Computed values

ordered AlP0.5Sb0.5 (R-3m)
functional: PET-OMAD-S (machine-learned potential)
lowest optical phonon at the zone centre (negative if imaginary): 108.8 cm⁻¹
mean linear thermal expansion coefficient at 300 K: 18.11 10⁻⁶/K
mean Grüneisen parameter at 300 K: 2.147
heat capacity at constant pressure at 300 K: 48.06 J/(mol K)
entropy at 298.15 K: 65.48 J/(mol K)

ordered Ga0.5Al0.5Sb (I-42d)
functional: r2SCAN meta-GGA
lowest optical phonon at the zone centre (negative if imaginary): 64.35 cm⁻¹
heat capacity at constant pressure at 300 K: 46.60 J/(mol K)

Ir2In3 intermetallic (P-3m1)
functional: r2SCAN meta-GGA
energy above hull: 24 meV/atom
cohesive energy: 4.52 eV/atom
states at Fermi level: 0.61 per eV per atom
unenhanced Sommerfeld coefficient: 7.15 mJ/(mol K²)
density: 12.46 g/cm³
formation energy with spin-orbit coupling: -0.214 eV/atom

post-perovskite CaPtO3
functional: PET-OMAD-S (machine-learned potential)
mean linear thermal expansion coefficient at 300 K: 7.956 10⁻⁶/K
mean Grüneisen parameter at 300 K: 1.332
heat capacity at constant pressure at 300 K: 96.40 J/(mol K)
entropy at 298.15 K: 92.35 J/(mol K)
lab value: Grüneisen parameter = 1.16 (291 K, expansion and compression by neutron powder diffraction)

Mn3Pt4Au intermetallic (Pmmm)
functional: r2SCAN meta-GGA
energy above hull: 10 meV/atom
cohesive energy: 5.07 eV/atom
states at Fermi level: 0.23 per eV per atom
unenhanced Sommerfeld coefficient: 4.40 mJ/(mol K²)
density: 15.64 g/cm³
formation energy with spin-orbit coupling: -0.578 eV/atom

Ba2Ag4SnBi3 intermetallic (P-4m2)
functional: r2SCAN+rVV10
energy above hull: 24 meV/atom
cohesive energy: 3.28 eV/atom
states at Fermi level: 0.32 per eV per atom
unenhanced Sommerfeld coefficient: 7.7 mJ/(mol K²)
density: 8.55 g/cm³
formation energy with spin-orbit coupling: -0.452 eV/atom

lanthanum platinum germanide La8PtGe5 (I-4)
functional: r2SCAN meta-GGA
energy above hull: 29 meV/atom
cohesive energy: 5.01 eV/atom
states at Fermi level: 0.28 per eV per atom
unenhanced Sommerfeld coefficient: 9.2 mJ/(mol K²)
density: 6.77 g/cm³
formation energy with spin-orbit coupling: -0.967 eV/atom

IrIn5 (Pmma)
functional: r2SCAN meta-GGA
energy above hull: 16 meV/atom
cohesive energy: 3.36 eV/atom
states at Fermi level: 0.33 per eV per atom
unenhanced Sommerfeld coefficient: 4.68 mJ/(mol K²)
density: 9.29 g/cm³
formation energy with spin-orbit coupling: -0.174 eV/atom

Ni3Pt4In intermetallic (Pmmm)
functional: PBEsol+DMFT
electronic heat capacity coefficient γ: 58.608 mJ/(mol K²)

Cu6GaSn intermetallic (P-6m2)
functional: r2SCAN meta-GGA
energy above hull: 39 meV/atom
cohesive energy: 3.70 eV/atom
states at Fermi level: 0.30 per eV per atom
unenhanced Sommerfeld coefficient: 5.60 mJ/(mol K²)
density: 9.01 g/cm³
formation energy with spin-orbit coupling: -0.016 eV/atom

MoNiPt14 intermetallic (P4/mmm)
functional: r2SCAN meta-GGA
energy above hull: 21 meV/atom
cohesive energy: 5.73 eV/atom
states at Fermi level: 1.14 per eV per atom
unenhanced Sommerfeld coefficient: 42.9 mJ/(mol K²)
density: 19.92 g/cm³
formation energy with spin-orbit coupling: -0.107 eV/atom

YbBeH4 (C2/c)
functional: r2SCAN meta-GGA
energy above hull: 0.0 meV/atom
cohesive energy: 2.98 eV/atom
states at Fermi level: 0.10 per eV per atom
unenhanced Sommerfeld coefficient: 1.38 mJ/(mol K²)
density: 5.81 g/cm³
formation energy with spin-orbit coupling: -0.448 eV/atom

Sc3OsC4 (C2/m)
functional: r2SCAN meta-GGA
energy above hull: 0.0 meV/atom
cohesive energy: 6.89 eV/atom
states at Fermi level: 0.21 per eV per atom
unenhanced Sommerfeld coefficient: 3.92 mJ/(mol K²)
density: 6.71 g/cm³
formation energy with spin-orbit coupling: -0.551 eV/atom

TiAu4In intermetallic (Pmmm)
functional: r2SCAN meta-GGA
energy above hull: 60 meV/atom
cohesive energy: 3.74 eV/atom
states at Fermi level: 0.45 per eV per atom
unenhanced Sommerfeld coefficient: 6.36 mJ/(mol K²)
density: 14.69 g/cm³
formation energy with spin-orbit coupling: -0.298 eV/atom

palladium silicide Pd8Si (I4/mmm)
functional: r2SCAN meta-GGA
energy above hull: 83 meV/atom
cohesive energy: 4.36 eV/atom
states at Fermi level: 1.11 per eV per atom
unenhanced Sommerfeld coefficient: 23.67 mJ/(mol K²)
density: 11.16 g/cm³

Co2P5O15 (P2/c)
functional: r2SCAN+U
energy above hull: 29 meV/atom
states at Fermi level: 0.22 per eV per atom
unenhanced Sommerfeld coefficient: 11.4 mJ/(mol K²)
density: 3.20 g/cm³